Calculated properties

We ran r²SCAN+rVV10 on C14H14CdO8 (P-1, no. 2) and found that its nearest neighbours (H–O) is 0.97 Å, its nearest neighbours (H–C) is 1.08 Å, its nearest neighbours (C–O) is 1.24 Å, its nearest neighbours (C–C) is 1.37 Å and its nearest neighbours (Cd–O) is 2.28 Å.

We ran r²SCAN+rVV10 on BaSrPt (C2/m, no. 12) and found that its field gradient Vzz (Ba) is -1.36 ×10²¹ V/m², its field gradient's asymmetry (Ba) is 0.03, its quadrupole coupling size (Ba) is 7.75 MHz, its highest NQR line (Ba) is 3.88 MHz, its field gradient Vzz (Sr) is 0.49 ×10²¹ V/m² and its field gradient's asymmetry (Sr) is 0.39.

When Ba3Sb (P21/m, no. 11) is calculated with r²SCAN+rVV10, the nearest neighbours (Ba–Sb) is 3.46 Å.

When PtS2 (P-3m1, no. 164) (temperature: 600, bands: hse06, carriers: holes, doping: 19) is calculated with r²SCAN's bands fitted to HSE06's (with spin-orbit coupling), the band gap of the bands used, in HSE06 with spin-orbit coupling is 0.77 eV.

When CsRb2Mo3F12 (R-3m, no. 166) is calculated with r²SCAN+U shifted to the HSE06 gap, the refractive index at long wavelengths is 1.53, the electronic permittivity is 2.34, the refractive index at 589 nm is 1.54, the birefringence at long wavelengths is 0.039, the birefringence at 589 nm is 0.039 and the Abbe number is 51.

When Li3Mg2NbO6 (Fddd, no. 70) is calculated with r2SCAN meta-GGA, the computed band gap is 4.18 eV.

When LaCuGa (C2/m) is calculated with r2SCAN meta-GGA, the mean interband ε2 from 800 to 2500 nm is 31.

When BaCu2P4 (Fddd) is calculated with r2SCAN meta-GGA, the shear modulus is 45.8 GPa, the Young's modulus is 116 GPa, the Poisson ratio is 0.26, the density is 4.91 g/cm³, the hydrostatic bulk modulus is 80.9 GPa and the universal anisotropy index is 0.18.

We ran r2SCAN meta-GGA on TaNi15Ge4 (P4/mmm, no. 123) and found that its mean Bader charge (Ta) is 1.37 e, its mean Bader charge (Ni) is -0.14 e and its mean Bader charge (Ge) is 0.20 e.

When LaPd2BiSb (P4/nmm) is calculated with r2SCAN meta-GGA, the field gradient Vzz (La) is 3.33 ×10²¹ V/m², the field gradient's asymmetry (La) is 0.00, the quadrupole coupling size (La) is 16.6 MHz, the highest NQR line (La) is 3.56 MHz, the field gradient Vzz (Bi) is -38.6 ×10²¹ V/m² and the field gradient's asymmetry (Bi) is 0.00.

We ran r²SCAN, without spin-orbit coupling, over all directions on YBi15O24 (Pm) and found that its mean electron mass is 0.37 electron masses.

We ran r²SCAN, of the electrons alone, at long wavelengths on Si14CP12H4 (Cm, no. 8) and found that its birefringence is 0.365 and its refractive index is 2.626.

Measurements on Fe3C (Pnma) find a = 5.084, b = 6.759, c = 4.518 Å (340 K, diffraction, on the paper's own axes). We ran B3LYP on cohenite (Fe3C) and found that its lattice constant a is 5.310 Å, its lattice constant b is 6.508 Å and its lattice constant c is 4.816 Å.

When C7H15NO5 (P21, no. 4) is calculated with r²SCAN+rVV10, the computed least direct gap is 5.39 eV.

We ran r²SCAN+rVV10 on PrNdCl3 (C2/m) and found that its energy of formation is -2.23 eV per atom.

We ran r2SCAN meta-GGA on Ba2PdAu3Al4 (P-4m2) and found that its interband ε2 (0.5 eV) is 71, its interband ε2 (0.75 eV) is 54, its interband ε2 (1 eV) is 44, its interband ε2 (1.25 eV) is 28, its interband ε2 (1.5 eV) is 24 and its interband ε2 (2 eV) is 14.